* trigonal CaF6InV (space group P312, no. 149): PET-OMat-S (machine-learned potential) minimum optical phonon frequency ω_min at the Γ point (imaginary modes negative) 58.37 cm^-1
* tetragonal CaLi2O4Ti (space group I-42m, no. 121): HSE06 hybrid DFT formation energy from the elements -2.8 eV/atom
* monoclinic O12P4W (space group C2/c, no. 15): r2SCAN+U magnetization M 0.0 μB per atom
* monoclinic CdPb3SeTe3 (space group Cm, no. 8), at 2 GPa: HSE06 hybrid DFT computed band gap E_g 0.8 eV
* SrTl3, (111) film, about 8 Å thick, with Ba for the outermost Sr: HSE06 hybrid DFT work function 2.8 eV
* (11-20) hexagonal AuCuZr surface (space group P-6m2, no. 187), 6.7 Å film: EAM (force field) γ_surf 1.3 J m⁻²
* MnCO3 (space group P2/c): r2SCAN+U bulk modulus B 108 GPa; vs experimental value: MnCO3 (calcite structure, R-3c): bulk modulus 107 GPa (powder, 300 K, high-pressure energy-dispersive XRD)
* triclinic CoFLiO4S (space group P-1, no. 2): r2SCAN+U specific heat capacity at constant volume c_V (T = 298 K) 0.758 kJ/(kg K)
* willemite-type GeO4Zn2: r2SCAN shifted to the HSE06 gap direct optical absorption onset E_onset at 1 μm⁻¹ 4.12 eV, computed blueshift of the absorption onset from the bandgap 0.05 eV, direct optical absorption onset E_onset at 10 μm⁻¹ 4.80 eV, α at 589 nm (direct transitions only) 0.00 per μm, photovoltaic efficiency limit of a 0.5 μm film from direct optical transitions 0.0 %
* maricite FeNaO4P: r2SCAN+U Bader partial charge averaged over Na sites 0.89 e, Bader partial charge averaged over Fe sites 1.53 e, Bader partial charge averaged over P sites 3.87 e, Bader partial charge averaged over O sites -1.57 e
* LaCuO3 (space group Pbcm), (010) surface, 19.0 Å film: DFT (PBEsol) surface IP 4.7 eV
* orthorhombic La3NS3 (space group Pnma, no. 62): r2SCAN meta-GGA frequency ω of the strongest infrared-active mode 185 cm^-1, infrared intensity I_IR of the strongest IR-active phonon 1057 km/mol, ΣI_IR 6136 km/mol, maximum polar-mode LO frequency ω_LO 513 cm^-1
* KBiSe2 (space group R-3m): r2SCAN+rVV10 volume per atom 30 Å3/atom; vs experimental value: volume 30.22 Å³/atom (298 K, diffraction)
* Cu2CdGeSe2S2 (space group C2), In on Cd's site: r2SCAN with HSE06 band edges charge-state transition level (0/+1) referenced to the VBM 1.19 eV, charge-state transition level (0/+1) under the CBM 0.01 eV
* La2Pt3InAl4 (space group P-4m2): r2SCAN meta-GGA computed band gap E_g 0.0 eV
* tetragonal Ga2MgO4 (space group P4122, no. 91), missing Mg atom: r2SCAN with HSE06 band edges free-to-bound emission linewidth at 300 K (electron capture in charge state -1) 0.70 eV
* orthorhombic LaScZn10 (space group Pmmm, no. 47): r2SCAN meta-GGA lanthanum 5d occupation number per atom 3.2, occupied La 5d band center relative to the Fermi level -2.15 eV, lanthanum 4f occupation number per atom 0.2, occupied La 4f band center relative to the Fermi level -1.68 eV, scandium 3d occupation number per atom 2.2, occupied Sc 3d band center relative to the Fermi level -1.64 eV
* orthorhombic Ge2N2O (space group Cmc21, no. 36): r2SCAN meta-GGA DOS effective mass m_d* of the conduction band 0.32 m_0, conduction-band effective DOS at 300 K 4.6e+18 cm^-3, energy separation between the two lowest conduction bands 2.04 eV, hole mass 2.3 m_0, hole DOS mass m_dh 3.2 m_0, effective DOS N_v (T = 300 K) 1.5e+20 cm^-3
* TlSe-type InSe2Tl: r2SCAN+rVV10 m_e* in the ab plane 0.45 m_0, m_e*[001] 0.41 m_0
* orthorhombic Ga2MgSr (space group Pnma, no. 62): r2SCAN meta-GGA reflectance dip wavelength 690 nm, R at the reflectance dip 47 %
* hexagonal ScTe (space group P63/mmc, no. 194), +2% biaxial strain in the (0001) plane: DFT-LDA volume per atom 24 Å3/atom; vs experimental value: unstrained ScTe (P63/mmc): volume 24.71 Å³/atom (293 K, diffraction)
* orthorhombic CaSn4Te5 (space group Immm, no. 71), at 300 K: r2SCAN+rVV10 third-order force as a percentage of the second-order force for classical thermal displacements 26, Γ_4ph as a percentage of Γ_total for heat-carrying phonons 28, coherence contribution to lattice thermal conductivity in percent 27
* orthorhombic Bi2MoO6(100) on a trigonal silicon nitride (10-10) substrate: r2SCAN+rVV10 with HSE06 band edges valence-band edge of the film above that of the substrate -1.06 eV, conduction-band edge of the film above that of the substrate -4.16 eV
* tetragonal Ge2PdSnSr (space group I4mm, no. 107): r2SCAN meta-GGA Re(ε) at 633 nm -1.4, optical dielectric constant (imaginary part, 633 nm) 13